At the BLYP level, beta-brass (CuZn) [Pm-3m] shows a volume of 14 Å³ per atom. In experiments on it, the volume is 12.77 Å³/atom (diffraction).

According to DFT-r2SCAN, Ti3Ga2Al [No. 65] has an interband ε2 (0.5 eV) of 29, an interband ε2 (0.75 eV) of 23, an interband ε2 (1 eV) of 21, an interband ε2 (1.25 eV) of 20, an interband ε2 (1.5 eV) of 19 and an interband ε2 (2 eV) of 16.

At the DFT-r2SCAN level, La8PdAg2 [No. 12] shows a shear modulus of 13.9 GPa, a Young's modulus of 37.1 GPa, a Poisson ratio of 0.34, a density of 6.92 g/cm³, a hydrostatic bulk modulus of 37.5 GPa and a universal anisotropy index of 0.77.

According to WC, Hf4FeIr3 [No. 139] has a magnetic moment of 0.2 μB per atom.

According to DFT-r2SCAN, Mg2Rh6N [Fm-3m] has a shear modulus of 94.1 GPa, a Young's modulus of 246 GPa, a Poisson ratio of 0.31, a density of 9.32 g/cm³, a hydrostatic bulk modulus of 210 GPa and a universal anisotropy index of 0.32.

At the DFT-r2SCAN level, Sc3Mg2 [No. 123] shows a formation energy of 0.0 eV per atom.

According to r²SCAN+rVV10 with HSE06 band edges, R-3m RbYS2(10-14) on F-43m LiZnP(110) has a valence offset (film less substrate) of -1.44 eV and a conduction offset (film less substrate) of -0.0702 eV.

According to DFT-r2SCAN, BiMnS2Br [C2/m] (at 300 K) has a median speed (heat carriers along the worst direction) of 1.2 km/s and a median lifetime (heat carriers along the worst direction) of 16 ps.

According to r²SCAN+rVV10, AlOF (aluminium oxyfluoride) [No. 62] has a magnetic moment of 0.0 μB per atom.

According to DFT-r2SCAN, YNi9Zn2 [No. 127] (remark: the magnetic order is undecided) has a largest atomic moment of 0.63 μB, a magnetisation of 0.35 T, a size of the spin polarisation at Fermi level of 58 % and a lead of parallel spins over the best other order of 3 meV per magnetic atom.

At the DFT-r2SCAN level, Ba5CmO6 [C2/m] shows a resistivity times mean free path along worst axis of 54.6 ×10⁻¹⁶ Ω m².

At the DFT-r2SCAN level, Ca2TiPt3Si4 [No. 115] shows a quadrupole coupling size (Ti) of 6.05 MHz and a highest NQR line (Ti) of 1.30 MHz.

At the r²SCAN+rVV10 level, Pb3US6 [No. 14] shows a formation energy of -0.9 eV per atom.

At the DFT-r2SCAN level, Mg6Ni2In [No. 71] shows an absorption of a small sphere in water (400 to 700 nm) of 13 μm²/μm³ and an absorption of a small sphere in water (700 to 1350 nm) of 4.0 μm²/μm³.

At the PBEsol + SOC level, Hf4AlAs [No. 97] shows a plasma energy (a) of 2.5 eV and a plasma energy (c) of 3.3 eV.

According to HSE06 + SOC, valence-band holes in LiHSO4 (lithium bisulfate) [No. 14] (remark: The holes are so heavy that they may hop rather than move in bands, which the calculation assumes) has a highest power factor over relaxation time (300 K) of 12 ×10¹⁰ W/(m K² s), a highest power factor over relaxation time (600 K) of 13 ×10¹⁰ W/(m K² s) and a highest power factor over relaxation time (900 K) of 12 ×10¹⁰ W/(m K² s).

According to r²SCAN+U, CaMn2F6 [P42/mnm] has an isochoric specific heat at 298 K of 0.747 J/(g K).

According to r²SCAN+rVV10 with HSE06 band edges, P4/nmm PbClF(001) on Pnma SrZrO3(010) has a valence offset (film less substrate) of -1.24 eV.

At the rVV10 level, CoRh3S8 [R-3m] shows a formation energy of -0.4 eV per atom.

At the r²SCAN+rVV10 level, C15H12AuNO2 [No. 2] shows an electron density of states mass of 1.7 m_e, an effective density of conduction states at 300 K of 5.5e+19 per cm³, a distance to the next conduction band of 0.63 eV, a hole mass of 16 m_e, a hole density of states mass of 8.2 m_e and an effective density of valence states at 300 K of 5.9e+20 per cm³.

At the DFT-r2SCAN level, AgInSiS4 [No. 82] shows a rms displacement at 298 K (Ag, c) of 0.164 Å, a rms displacement at 298 K (Ag, perpendicular to c) of 0.165 Å, a rms displacement at 298 K (In, c) of 0.125 Å, a rms displacement at 298 K (In, perpendicular to c) of 0.112 Å, a rms displacement at 298 K (Si, c) of 0.104 Å and a rms displacement at 298 K (Si, perpendicular to c) of 0.108 Å.

At the DFT-r2SCAN level, LaMn2C2 [No. 70] shows an elastic constant (C11) of 199 GPa, an elastic constant (C12) of 49.9 GPa, an elastic constant (C13) of 98.4 GPa, an elastic constant (C22) of 232 GPa, an elastic constant (C23) of 47.7 GPa and an elastic constant (C33) of 223 GPa.

According to HSE06+BSE, K3H2F [No. 164] has a binding energy of the lowest direct exciton of 1.328 eV, an energy of the lowest bright exciton of 3.789 eV and a refractive index at 589 nm with excitons of 1.803.

At the WC level, In2SnSb [No. 160] shows a density of states within about 0.2 eV of the Fermi level of 0.462 states/eV per atom and a mean Fermi velocity of 7.765 10⁵ m/s.